First-principles data

Q: What does r2SCAN meta-GGA give for SrMn₂As₂ [No. 139]?
A: The average manganese spin moment with its induced spin polarisation included is 4.41 μB.

Task: estimate the HSE06 hybrid DFT result for the Zn_{Si} defect in glassy N-Si (42.9 at.% Si, balance N) (remark: this method failed its lab check in oxides; a learned potential made the glass).
Answer: standard deviation of the (-1/-2) charge transition level above the VBM across sites 0.29 eV

Task: estimate the r2SCAN meta-GGA result for YRh₂Si₂ [No. 129].
Answer: Im ε_inter at ħω = 0.5 eV 59, Im ε_inter at ħω = 0.75 eV 53, Im ε_inter at ħω = 1 eV 39, Im ε_inter at ħω = 1.25 eV 25, Im ε_inter at ħω = 1.5 eV 18 and Im ε_inter at ħω = 2 eV 13

Task: estimate the r2SCAN meta-GGA result for Sr₃Ca₃Zn₂ [No. 47] (superlattice with 1/1 periodicity).
Answer: enthalpy of formation -0.09 eV per atom

Q: What does r2SCAN meta-GGA give for the ScHf₂Si₂ (100) surface [No. 127] (3.5-Å-thick slab)?
A: The work function φ is 3.53 eV.

Q: What does HSE06 hybrid DFT give for PbBi2NiO6 [R3]?
A: The calculated lowest direct bandgap is 3.08 eV and the calculated electronic band gap Eg with SOC included is 2.99 eV.

Q: What does r²SCAN+SOC give for TlLa2ScO6 [P21/c]?
A: The spin-splitting energy ΔE (VB) is 0.00 meV, the spin-splitting coefficient αVB is 0.00 eV Å, the magnitude of the conduction-band spin splitting is 0.00 meV and the conduction-band spin-splitting coefficient α is 0.00 eV Å.

Q: What does r2SCAN meta-GGA give for CoB [No. 62]?
A: The one-dimensional rms displacement of Co atoms at 298 K is 0.054 Å and the one-dimensional rms displacement of B atoms at 298 K is 0.063 Å.

Q: What does r²SCAN+rVV10 give for K2ErBiSe4 [P2/m]?
A: The bismuth electric field gradient (Vzz) is 4.59 ×10²¹ V/m², the quadrupole asymmetry parameter for bismuth is 0.43, the magnitude of e²qQ/h at the Bi site is 46.8 MHz and the highest Bi NQR frequency is 7.69 MHz.

Q: What does r2SCAN meta-GGA give for SmCrS₃ [No. 62] (evaluated at temperature T = 300 K)?
A: The frequency ω at which the normalized cumulative κL of 100 nm grains reaches 50% is 83 1/cm and the frequency ω at which the normalized cumulative κL of 100 nm grains reaches 90% is 232 1/cm.

Q: What does MS0 give for Cd4SnS5 [I4/mmm]?
A: The cell volume per atom is 21.3 Å³/atom.

Task: estimate the r²SCAN+rVV10 result for BaSr₂As₄ [No. 43] (evaluated at temperature T = 300 K).
Answer: intragrain lattice thermal conductivity along a for a grain size of 100 nm 1.0 W/mK, lattice thermal conductivity along the b axis within a single 100 nm grain 1.0 W/mK and intragrain lattice thermal conductivity along c for a grain size of 100 nm 0.94 W/mK

Task: estimate the LDA+SOC result for GeTe2 [I4/mcm].
Answer: electronic density of states near the Fermi level (within about 0.2 eV) 0.312 states/eV per atom

Task: estimate the r²SCAN+rVV10 result for C₆H₆N₄S₄ [No. 15].
Answer: band-gap shift per unit pressure -68.5 meV/GPa, calculated dE_g/d ln V 0.83 eV, calculated aV (lowest direct gap) 0.71 eV and incompressibility K 12.1 GPa

Task: estimate the r2SCAN meta-GGA result for PdAuSe₄ [No. 10].
Answer: ħω_p 3.36 eV, RMS Fermi velocity 4.68 ×10⁵ m/s, ρ·λ 21.9 ×10⁻¹⁶ Ω m², lowest Drude plasma frequency 2.56 eV, max. plasma freq. 3.73 eV and ρλ product along the best axis 18.0 ×10⁻¹⁶ Ω m²

Q: What does r2SCAN meta-GGA give for V6Mo5Sn [Immm]?
A: The L* (CIELAB colour) is 81, the CIELAB a* is 2, the yellowness (b*) is 0.00 and the colour coordinate C* (CIELAB) is 2.

Task: estimate the WC result for Y₃MoO₆ [No. 148] (remark: doubtful: it includes the strain energy of another functional's geometry).
Answer: enthalpy of formation -3.26 eV per atom

Task: estimate the r2SCAN meta-GGA result for La₂RuOsP₂O₂ [No. 115].
Answer: ħω_p 2.66 eV, RMS Fermi velocity 5.13 ×10⁵ m/s, ρ·λ 37.8 ×10⁻¹⁶ Ω m², lowest Drude plasma frequency 0.33 eV, max. plasma freq. 3.26 eV and ρλ product along the best axis 25.5 ×10⁻¹⁶ Ω m²

Task: estimate the r²SCAN+U result for Ba6Y2Fe4O15 [P2/c].
Answer: elastic stiffness C11 160 GPa, elastic stiffness C12 62.7 GPa, elastic stiffness C13 74.5 GPa, elastic stiffness C22 163 GPa, elastic stiffness C23 52.1 GPa and elastic stiffness C33 140 GPa

Task: estimate the r2SCAN meta-GGA result for NiIrCu₁₄ [No. 38].
Answer: Ni 3d PDOS per atom integrated over occupied states 8.9, occupied Ni 3d band center relative to the Fermi level -1.56 eV, Ir 5d PDOS per atom integrated over occupied states 8.3, occupied Ir 5d band center relative to the Fermi level -2.88 eV, Cu 3d PDOS per atom integrated over occupied states 9.8 and occupied Cu 3d band center relative to the Fermi level -2.97 eV

Q: What does r²SCAN+rVV10 give for Fr₂SbBr₆ [No. 225]?
A: The density of states at the Fermi level with spin-orbit coupling is 0.42 per eV per atom.

Q: What does r2SCAN meta-GGA give for Y₂Au₆Si₃ [No. 189]?
A: The elastic stiffness C11 is 173 GPa, the elastic stiffness C12 is 112 GPa, the elastic stiffness C13 is 75.9 GPa, the elastic stiffness C33 is 156 GPa and the elastic stiffness C44 is 20.2 GPa.

Task: estimate the r²SCAN+rVV10 result for LiZnP(110) (F-43m) on a SrF₂(110) (Fm-3m) substrate.
Answer: ideal work of separation 1.02 J m-2, shortest interatomic distance across the interface 1.90 Å and interfacial dipole energy 2.42 eV

Q: What does r2SCAN meta-GGA give for Fe₄Co₄SiGe₃ [No. 8] (remark: doubtful: this method may have relaxed the cell to another structure than the given one)?
A: The cell volume per atom is 11.9 Å³/atom.

Q: What does r2SCAN meta-GGA give for YHfZn₁₇ [No. 160]?
A: The yttrium electric field gradient (Vzz) is 0.58 ×10²¹ V/m², the quadrupole asymmetry parameter for yttrium is 0.00, the hafnium electric field gradient (Vzz) is 0.24 ×10²¹ V/m², the quadrupole asymmetry parameter for hafnium is 0.00, the magnitude of e²qQ/h at the Hf site is 19.4 MHz and the highest Hf NQR frequency is 4.16 MHz.

Task: estimate the r2SCAN meta-GGA result for ZnHfTeO6 [P-31c].
Answer: K/G 2.79, compressional wave velocity 5.27 km s⁻¹, transverse elastic wave velocity vt 2.59 km s⁻¹, mean acoustic wave velocity 2.91 km s⁻¹, Debye characteristic temperature 380 K and minimum phonon thermal conductivity 1.1 W/mK

Task: estimate the an estimate of Ce³⁺'s light (r²SCAN+U ΔSCF and a learned potential's force constants, scaled to measurement) result for BaCa₃Mg₈N₈ [No. 164].
Answer: estimated Eem (Ce³⁺, 5d→4f) 1.65 eV

Task: estimate the r²SCAN+SOC result for Ca₄Bi₂O [No. 139].
Answer: spin-splitting energy ΔE (VB) 0.00 meV, spin-splitting coefficient αVB 0.00 eV Å, magnitude of the conduction-band spin splitting 0.00 meV and conduction-band spin-splitting coefficient α 0.00 eV Å

Q: What does r2SCAN meta-GGA give for Zr₃PbO [No. 63]?
A: The volumetric mass density is 8.84 g cm⁻³, the energy above the lowest-energy combination of other phases is 120 meV/atom, the cohesive energy is 5.80 eV per atom and the electronic density of states at the Fermi level N(EF) is 0.71 per eV per atom.

Q: What does SOGGA give for RbVOBr2Cl2 [C2]?
A: The cell volume per atom is 27.1 Å³/atom.

Task: estimate the r2SCAN meta-GGA result for a S_{As}-Te_{As} pair in CuAu-type InGaAs₂ (ordered alloy structure).
Answer: binding energy Eb ((S_{As}-Te_{As})•• from S_{As}• + Te_{As}•, positive = bound) -0.24 eV

Task: estimate the DFT (PBEsol) result for CaCd₅ [No. 191] (fixed CaAu₅ cell).
Answer: electronic density of states near the Fermi level (within about 0.2 eV) 0.326 states/eV per atom, ħω_p (directional average) 5.803 eV, ab-plane unscreened plasma frequency 5.512 eV, unscreened plasma frequency along c 6.347 eV, direction-averaged resistivity scaling figure of merit (ρ0λ) 13.66 10⁻¹⁶ Ω m² and ρλ perpendicular to the c-axis 14.30 10⁻¹⁶ Ω m²